Simulation summary

Cs₂Ni₃Se₄ [Fmmm, orthorhombic], hole transport; HSE06 + SOC; Seebeck coefficient S at T = 600 K and doping concentration 1e+18 cm⁻³: 672 μV/K; Seebeck coefficient S at T = 600 K and doping concentration 1e+19 cm⁻³: 474 μV/K; Seebeck coefficient S at T = 600 K and doping concentration 1e+20 cm⁻³: 276 μV/K; Seebeck coefficient S at T = 600 K and doping concentration 1e+21 cm⁻³: 88 μV/K
Pb₅CdSe₃S₃ [P4/mmm, tetragonal]; r2SCAN meta-GGA; theoretical electronic band gap: 0.6 eV
amorphous As33Ga13S41.6Se12.4; HSE06 hybrid DFT (remark: a learned potential made the glass); theoretical Eg (without band tails): 2.268 eV
C₆H₁₆Cu₂N₂O₁₂ [P1̄, triclinic], under 1 GPa pressure; rev-vdW-DF2; volume per atom: 9 Å³ per atom; vs experimental value: C6H16Cu2N2O12 (P-1) at ambient pressure: volume 9.22 Å³/atom (293 K, diffraction)
Li2SrGeSe4 [I-42m]; SCAN; theoretical electronic band gap: 1.6 eV
Y₃InO₆ [Cmc2₁, orthorhombic], calculated at 300 K; r2SCAN meta-GGA; κph ∥ a: 3.0 W/(m K); b-axis lattice thermal conductivity: 3.1 W/(m K); c-axis lattice thermal conductivity: 4.7 W/(m K)
In11Sn [P6/mmm]; r2SCAN meta-GGA; D_calc: 7.18 g/cm3
LiY₂Au₆ [I4/mmm, tetragonal]; r2SCAN meta-GGA; root-mean-square band velocity at EF: 7.40 10⁵ m/s; ωp,a: 4.57 eV; Drude plasma frequency for E ∥ b: 4.57 eV; ħω_p,c: 4.72 eV
La3Pd2Pt [Cmmm]; r2SCAN meta-GGA; ħω_p: 4.73 eV; √⟨v_F²⟩: 5.30 ×10⁵ m/s; ρλ: 12.3 ×10⁻¹⁶ Ω m²; lowest plasma frequency ωp: 4.58 eV; largest principal plasma frequency: 4.94 eV; electrical resistivity times electron mean free path (ρ·λ) for transport along the best axis: 11.6 ×10⁻¹⁶ Ω m²
Ga3BNP3 [Amm2], neutral B-on-P antisite (next to 2 B), 32-atom cell, from the pure elements; r2SCAN meta-GGA; defect formation enthalpy ΔHf: 3.4 eV
KCu₂NbSe₄ [Ama2, orthorhombic], K on the Cu site, 4b (0.25 0.39 0.25), allowed μi giving the lowest defect E_form; r²SCAN+rVV10 with HSE06 band edges; defect formation energy E^f for a mid-gap Fermi level: 1.86 eV
Bi(HSeO3)(SeO3) [Cmc21]; r²SCAN+rVV10; C11: 74.6 GPa; C12: 2.6 GPa; C13: 6.1 GPa; C22: 36.0 GPa; C23: -4.6 GPa; C33: 24.8 GPa